Simulation summary

Formula & Space group & System & Method & Remark & Result & expt. \\
\hline
Mg$_3$Rh$_2$PdIn$_3$ & P$\bar{6}$2m & - & r2SCAN meta-GGA & - & interband ε2 (0.5 eV) 80; interband ε2 (0.75 eV) 51; interband ε2 (1 eV) 31; interband ε2 (1.25 eV) 20; interband ε2 (1.5 eV) 16; interband ε2 (2 eV) 14 & - \\
Bi2MgSnO6 & R3 & - & r2SCAN meta-GGA & - & highest phonon frequency 656 cm-1; mean phonon frequency 309 cm-1; Debye temperature of the mean phonon frequency 593 K; widest phonon gap 61 cm-1; zero point energy 57.4 meV/atom; isochoric specific heat at 298 K 0.307 J/(g K) & - \\
CrNi$_5$ & F$\bar{4}$3m & - & rMS-RPBEl & not the ground state & formation energy 0.2 eV per atom & - \\
SiO2 & I-42d & +3% uniaxial strain along [110] & HSE06 hybrid DFT & - & volume 16 Å³ per atom & unstrained SiO2 (P3221): volume 12.56 Å³/atom (diffraction) \\
Ag$_2$Hg$_2$P$_2$Se$_5$S$_3$ & P1 & - & GGA-PBEsol & - & bulk modulus 35 GPa & - \\
Pt$_6$GeSi$_2$ & Fmmm & - & r2SCAN meta-GGA & - & density of states within about 0.4 eV of the Fermi level 0.263 states/eV per atom & - \\
V8Ge & I4/mmm & - & GGA-PBEsol & - & volume 13 Å³ per atom & - \\
HfRh$_4$Zn$_2$Si(001) & P4/mmm & half a plane of ZnSi termination above 2 Rh & r2SCAN meta-GGA & - & surface energy 2.1 J/m² & - \\
LaMnRuC$_2$ & I$\bar{4}$m2 & - & r2SCAN meta-GGA & - & electrons per atom (filled shells, La 5d) 2.0; band centre from the Fermi level (filled shells, La 5d) -3.08 eV; electrons per atom (filled shells, La 4f) 0.2; band centre from the Fermi level (filled shells, La 4f) -2.05 eV; electrons per atom (filled shells, Mn 3d) 5.6; band centre from the Fermi level (filled shells, Mn 3d) -3.07 eV & - \\
Zn$_3$Mn$_6$O$_{16}$ & P2$_1$ & - & r²SCAN+U & - & formation energy -1.7 eV per atom & - \\
LiMgBO$_3$ & P$\bar{1}$ & - & SevenNet-0 (machine-learned potential) & - & formation energy -2.6 eV per atom & - \\
LiMn$_2$TiO$_6$ & P1 & - & r²SCAN+U shifted to the HSE06 gap & - & refractive index at 589 nm (at 47° from a) 2.68; refractive index at 589 nm (at 46° from a) 2.73; refractive index at 589 nm (at 15° from b) 2.89 & - \\
RuB & I41md & - & r2SCAN meta-GGA & - & unscreened plasma energy of free electrons 4.73 eV; least unscreened plasma energy over polarisations 3.74 eV; sunlight absorbed by an opaque piece 48 %; daylight through a 10 nm film 19 %; width of hyperbolic range 0.00 eV; mean interband ε2 from 800 to 2500 nm 11 & - \\
B2 YCu & - & - & BLYP & - & formation energy -0.4 eV per atom & formation enthalpy -39 kJ/mol \\
YMg$_2$Pd$_4$Sn & R$\bar{3}$m & - & r2SCAN meta-GGA & - & mean Bader charge (Y) 1.70 e; mean Bader charge (Mg) 1.57 e; mean Bader charge (Pd) -1.29 e; mean Bader charge (Sn) 0.31 e & - \\
CoV5(PO4)6 & P1 & - & r²SCAN+U & - & elastic constant (C45) -5.5 GPa; elastic constant (C46) -3.6 GPa; elastic constant (C56) 8.2 GPa & - \\
Sr$_2$Cu$_2$Ag & Immm & - & r2SCAN meta-GGA & - & resistivity times mean free path along worst axis 29.0 ×10⁻¹⁶ Ω m² & - \\
high-temperature clinoenstatite (MgSiO$_3$) & C2/c & missing Si atom (V$_{Si}$) & r²SCAN with HSE06 band edges & further charges may be stable & zero phonon line (electron capture at charge -3) 2.61 eV; relaxation energy (electron capture at charge -3) 1.25 eV; mean phonon energy (electron capture at charge -3) 85 meV; lower bound on the Huang Rhys factor (electron capture at charge -3) 14.7; classical barrier to nonradiative capture (electron capture at charge -3) 0.37 eV; emission peak if radiative (electron capture at charge -3) 1.36 eV & - \\
AlNbO$_4$(110) & C2/c & 8.6 Å slab & vdW-DF3-opt2 & - & surface ionization energy 6.6 eV & - \\
AgCd$_2$GaS$_4$ & Pmn2$_1$ & Ag-on-Cd antisite (Ag$_{Cd}$) & r²SCAN with HSE06 band edges & - & zero phonon line (electron capture at charge 0) 1.48 eV; relaxation energy (electron capture at charge 0) 0.15 eV; emission peak if radiative (electron capture at charge 0) 1.32 eV; emission width at 300 K (electron capture at charge 0) 0.21 eV & - \\
Na$_3$MoO$_3$F$_3$ & R3 & mobile holes (h⁺) & r²SCAN with spin–orbit coupling & The holes are so heavy that they may hop rather than move in bands, which the calculation assumes & Seebeck coefficient at 300 K (doping 1e+18 per cm³) 819 μV/K; Seebeck coefficient at 300 K (doping 1e+19 per cm³) 620 μV/K; Seebeck coefficient at 300 K (doping 1e+20 per cm³) 422 μV/K; Seebeck coefficient at 300 K (doping 1e+21 per cm³) 221 μV/K & - \\
cubic YZn(111) on a trigonal Mg$_4$Ta$_2$O$_9$(0001) substrate & - & - & r²SCAN+rVV10 & - & shortest distance across 2.47 Å; interface dipole 1.36 eV & - \\
K$_2$NiTiS$_4$ & C2/c & - & r²SCAN+rVV10 & - & net magnetic moment 0.0 μB per atom & - \\
Ba$_4$BiTe$_2$ & I4$_1$/amd & - & r²SCAN+rVV10 & - & states at Fermi level with spin-orbit coupling 0.28 per eV per atom & - \\
Fe$_2$Rh & I4/mmm & - & r2SCAN meta-GGA & - & interband ε2 (0.5 eV) 14; interband ε2 (0.75 eV) 16; interband ε2 (1 eV) 26; interband ε2 (1.25 eV) 27; interband ε2 (1.5 eV) 26; interband ε2 (2 eV) 24 & - \\
Ca2OsH6 & Fm-3m & - & r2SCAN meta-GGA & - & vibrational free energy (50 K) 147 meV/atom; vibrational free energy (100 K) 146 meV/atom; vibrational free energy (200 K) 140 meV/atom; vibrational free energy (298 K) 129 meV/atom; vibrational free energy (600 K) 72 meV/atom; vibrational free energy (1000 K) -48 meV/atom & - \\
Zr$_3$C$_2$O & C2/m & - & r2SCAN meta-GGA & - & wavelength (dip in reflectance) 450 nm; reflectance (dip in reflectance) 21 % & - \\
HfMnAl & Imma & - & r2SCAN meta-GGA & - & electrons per atom (filled shells, Hf 5d) 3.1; band centre from the Fermi level (filled shells, Hf 5d) -1.78 eV; electrons per atom (filled shells, Mn 3d) 5.6; band centre from the Fermi level (filled shells, Mn 3d) -2.83 eV; electrons per atom (filled shells, Al 3p) 2.6; band centre from the Fermi level (filled shells, Al 3p) -3.16 eV & - \\
GeSiON$_2$ & Cm & - & r2SCAN meta-GGA & signs depend on the cell's orientation & electrons' part of the Pockels coefficient (r13) 0.44 pm/V; electrons' part of the Pockels coefficient (r33) -0.75 pm/V; electrons' part of the Pockels coefficient (r51) 0.43 pm/V; electrons' part of the Pockels coefficient (r11) 0.50 pm/V; electrons' part of the Pockels coefficient (r23) 0.58 pm/V; electrons' part of the Pockels coefficient (r42) 0.52 pm/V & - \\
(NF$_4$)(AsF$_6$) & P4/n & - & rev-vdW-DF2 & - & net magnetic moment 0.0 μB per atom & - \\
Zr$_3$TlIn$_2$ & P4/mmm & - & r2SCAN meta-GGA & - & unscreened plasma energy of free electrons 4.94 eV; least unscreened plasma energy over polarisations 3.27 eV; lowest plasmon 14.30 eV; sunlight absorbed by an opaque piece 47 %; daylight through a 10 nm film 28 %; width of hyperbolic range 0.00 eV & - \\
CmSCl & P2$_1$/c & - & r²SCAN+rVV10 & - & bulk over shear modulus 2.05; longitudinal sound speed 3.43 km/s; transverse sound speed 1.86 km/s; mean sound speed 2.08 km/s; Debye temperature 210 K; minimum lattice thermal conductivity 0.46 W/(m K) & - \\